Computed values

1. CdLi$_2$S$_4$Sn (space group I-42m): r²SCAN+rVV10 cell volume per atom 22 Å3/atom [experiment: CdLi2S4Sn (Pmn21): volume = 22.48 Å³/atom (296 K, diffraction)]
2. BrClILa (space group Pm): r²SCAN cell volume per atom 32 Å3/atom
3. Ag$_2$Bi$_2$Cl$_2$S$_3$ (space group P-1): r²SCAN cell volume per atom 24 Å3/atom [experiment: volume = 23.71 Å³/atom (diffraction)]
4. trigonal Rb3Ag2CeF9 (space group P-3m1): r²SCAN cell volume per atom 20 Å3/atom
5. HfZrSi2 (space group Pmc21): r²SCAN cell volume per atom 17 Å3/atom
6. Hf$_2$Mg$_3$Pd$_3$TiZr$_3$ (space group Cmm2): r²SCAN cell volume per atom 19 Å3/atom
7. PRhTi (space group P-62m): GGA-PBEsol cell volume per atom 13 Å3/atom
8. Mo$_2$V$_3$ (space group R-3m): r²SCAN cell volume per atom 14 Å3/atom
9. Br$_4$FeFr (space group P2$_1$/c): r²SCAN+U+rVV10 cell volume per atom 36 Å3/atom
10. Th4SeS3 (space group Cmmm): r²SCAN cell volume per atom 24 Å3/atom
11. HfWRu (space group I4mm): r²SCAN cell volume per atom 17 Å3/atom
12. IrPt$_6$Rh (space group P4/mmm): r²SCAN cell volume per atom 15 Å3/atom
13. Be$_2$Cd$_2$SeTe$_3$ (space group Amm2): r²SCAN cell volume per atom 27 Å3/atom
14. FeMnTi$_2$ (space group P4/mmm), P4/mmm site ordering, fraction of unlike pairs = 33%: PET-OMat-S (machine-learned potential) cell volume per atom 13 Å3/atom
15. CTe$_2$V$_2$ (space group P-3m1): r²SCAN+rVV10 cell volume per atom 17 Å3/atom
16. Ir$_3$O$_8$Ru (space group R-3): r²SCAN cell volume per atom 10 Å3/atom
17. GeLi$_2$MgTe$_4$ (space group I-4): HSE cell volume per atom 31 Å3/atom
18. AlCMo (space group P4/nmm): PET-MAD-S 1.6 (machine-learned potential) cell volume per atom 12 Å3/atom
19. Ag$_2$CuZr (space group Pmm2): r²SCAN cell volume per atom 17 Å3/atom
20. Cd$_2$Mg$_2$SeTe$_3$ (space group C2): r²SCAN+rVV10 cell volume per atom 32 Å3/atom
21. GeIn$_4$Li$_4$Na$_{12}$Te$_{12}$ (space group I23): HSE cell volume per atom 30 Å3/atom
22. Er$_2$Mo$_3$Si$_4$ (space group P2$_1$/c): r²SCAN cell volume per atom 16 Å3/atom
23. epsilon-FeHO$_2$: r²SCAN+U cell volume per atom 8 Å3/atom [experiment: volume = 8.19 Å³/atom (diffraction)]
24. Pd$_2$SnU$_2$ (space group P4/mbm): GGA-PBEsol cell volume per atom 21 Å3/atom
25. CSnTi$_2$ (space group R3m): HSE cell volume per atom 15 Å3/atom
26. Sr2ZrSnSi2O10 (space group P-1): r²SCAN cell volume per atom 13 Å3/atom
27. Mn$_2$Pd$_9$Sn (space group P4/mmm): r²SCAN cell volume per atom 15 Å3/atom
28. As$_2$PtSc$_6$Se$_3$ (space group C2/m): r²SCAN cell volume per atom 21 Å3/atom
29. Dy$_2$IrAu (space group Fm-3m): r²SCAN cell volume per atom 21 Å3/atom
30. Ca$_2$Cu$_3$Ga (space group R-3m): BEEF-vdW cell volume per atom 19 Å3/atom
31. Nb$_2$S$_8$TaW (space group P-6m2): GFN1-xTB (tight binding) (remark: doubtful: it relaxed to a cell whose proportions differ from the given one's by over 8%) cell volume per atom 17 Å3/atom
32. Fe$_6$O (space group P-31m): TM cell volume per atom 11 Å3/atom